| compound | space group | case | functional | remark | result | experiment |
|---|---|---|---|---|---|---|
| BaPdAlSi2 | #119 | - | r²SCAN | - | average volume of barium atoms by Bader partitioning 23.7 Å^3; average volume of palladium atoms by Bader partitioning 21.3 Å^3; average volume of aluminum atoms by Bader partitioning 8.8 Å^3; average volume of silicon atoms by Bader partitioning 23.5 Å^3 | - |
| PHS2 | #33 | - | r²SCAN + spin-orbit coupling | - | r2SCAN band gap with spin-orbit coupling 2.73 eV | - |
| MgNi2O4 | #63 | - | r²SCAN+U | - | magnesium electric field gradient (V_zz) 2.05 ×10²¹ V/m²; asymmetry parameter of the electric field gradient at Mg 0.41; Mg quadrupolar coupling magnitude 9.86 MHz; frequency of the uppermost Mg NQR line 2.87 MHz; nickel electric field gradient (V_zz) -1.51 ×10²¹ V/m²; asymmetry parameter of the electric field gradient at Ni 0.20 | - |
| Sr2CaMoO6 | #59 | valence-band holes | HSE06 + spin-orbit coupling | - | S at carrier concentration 1e+18 cm⁻³ and T = 900 K 802 μV K⁻¹; S at carrier concentration 1e+19 cm⁻³ and T = 900 K 604 μV K⁻¹; S at carrier concentration 1e+20 cm⁻³ and T = 900 K 406 μV K⁻¹; S at carrier concentration 1e+21 cm⁻³ and T = 900 K 217 μV K⁻¹ | - |
| CsSr4(BO3)3 | #40 | - | r²SCAN | - | effective mass of electrons 1.10 mₑ | - |
| YZrP2 | #166 | - | r²SCAN | - | frequency of the lowest Γ-point optical mode (negative values denote imaginary frequencies) 142.2 1/cm | - |
| Al6As5Sb | #156 | +1.5% equibiaxial strain in (0001) | GGA-PBEsol | - | frequency of the lowest Γ-point optical mode (negative values denote imaginary frequencies) 39.76 1/cm; average lattice thermal conductivity at 300 K 33.64 W/(m K); phonon thermal conductivity perpendicular to the c-axis at 300 K 40.35 W/(m K); average κ_L at 300 K (isotopically pure) 33.85 W/(m K) | - |
| amorphous Si<sub>0.94</sub>La<sub>0.06</sub>O<sub>1.97</sub> | - | - | r²SCAN+rVV10 | a learned potential made the glass; the cells have voids; this method failed its lab check; its conductivities tend to be low | diffuson thermal conductivity (Allen-Feldman) at 300 K 0.848 W/(m K); thermal diffusivity a (T = 300 K) 0.523 mm²/s | - |
| PtCu3Al4 | #229 | - | r²SCAN | - | ρ_calc 7.693 g/cc; average nearest-neighbor distance 2.586 Å; cell parameter a 5.973 Å; average nearest-neighbor distance at the 8-coordinate Cu site 2.586 Å | - |
| NaCl-type manganese mononitride | - | - | r²SCAN | - | pressure coefficient dω/dp of the highest optical phonon 4.5 cm-1/GPa; mode Grüneisen parameter γ(ω_max) 2.10; minimum mode Grüneisen parameter γ_min (ω ≥ 50 cm-1) 2.1; K_0 201 GPa | MnN (I4/mmm): bulk modulus 173 GPa (powder, X-ray diffraction in a diamond anvil cell) |
| NbPt2Be | #123 | - | r²SCAN | - | density of states at the Fermi level 0.38 per eV per atom | - |
| orthorhombic bismuth metasilicate | #36 | chlorine on the oxygen site, Wyck. 8b, frac. coords. 0.25 0.49 0.22 | HSE | further charges may be stable | transition level ε(+1/0) measured from the VBM 4.02 eV; transition level ε(+1/0) measured down from the CBM 0.00 eV | - |
| MnIn2F8 | #12 | - | r²SCAN+U | - | ΔE_f -2.83 eV/atom | - |
| La3MnFeS7(10-10) surface | #173 | S termination above S and La | r²SCAN | - | occupied surface-state level above the bulk VBM 0.28 eV; direction-averaged surface stress (tensile positive) 1.1 N/m | - |
| LiMgTa2O4H | #188 | temperature: 300 | Boltzmann equation in PET-MAD, on a structure that the potential relaxed and DFT didn't | - | average lattice thermal conductivity at 300 K from the Boltzmann transport equation with a machine-learned potential 14.57 W/(m K); Tr(κ_L)/3 of the isotope-pure crystal at 300 K from the phonon Boltzmann equation with an ML interatomic potential 14.74 W/(m K); mean ratio of phonon linewidth to phonon frequency at 300 K from the Boltzmann equation with MLIP force constants 1.45 %; fractional contribution of the wave-like channel to κ_ph at T = 300 K from the BTE using a machine-learning potential (MLP) 3.27 %; relative weight of the four-phonon channel in the scattering of phonons that carry heat, from MLIP-based Boltzmann transport at 300 K 3.6 %; phonon mean free path at which the normalized cumulative κ_L reaches 0.5 (BTE with an MLFF, T = 300 K) 60.6 nm | - |
| Pd4Cu | #139 | - | BEEF-vdW | - | volume per atom 15.1 Å^3/atom | - |
| Th2TcAl3 | #194 | - | r²SCAN | - | strain at ultimate tensile strength (UTS) 18 %; ideal tensile strength in the [001] direction 15.22 GPa | - |
| BiIrS | P213 | Se on S's site, in the growth that favours it most | r²SCAN with HSE06 band edges | - | defect formation energy E^f for a mid-gap Fermi level 0.08 eV | - |
| Cu3Ga3Te4Se2 | #5 | fluorine on the selenium site, site 2a: 0 0.25 0 | HSE | - | transition level ε(+1/-1) measured from the VBM 0.77 eV; transition level ε(+1/-1) measured down from the CBM 0.54 eV | - |
| ordered GaSb0.5P0.5 | #122 | - | HSE | - | calculated lowest direct bandgap 1.61 eV | - |
| Ac(CN2)F | P21/m | - | r²SCAN | - | shortest C–N bond length 1.23 Å; shortest Ac–F bond length 2.50 Å | - |
| Sr3Ta2O8 | #15 | calculated at 600 K | r²SCAN | - | phonon thermal conductivity 2.2 W/(m K); isotopically pure κ_ph 2.2 W/(m K); κ_ph with boundary scattering for 100 nm grains 1.8 W/(m K); phonon thermal diffusivity D_ph 0.88 mm²/s; volumetric heat capacity at constant volume 2.53 MJ/(m³ K); heat-capacity-weighted relative anharmonic linewidth (% of phonon frequency) 5.4 | - |
| ZnSn0.5Si0.5As2 | #122 | substitutionally disordered alloy | HSE | - | bandgap calculated with spin–orbit coupling (SOC) 1.26 eV | - |
| ordered ZnGe0.5Si0.5Sb0.5P1.5 | #1 | - | r²SCAN | - | frequency of the lowest Γ-point optical mode (negative values denote imaginary frequencies) 86.52 1/cm | - |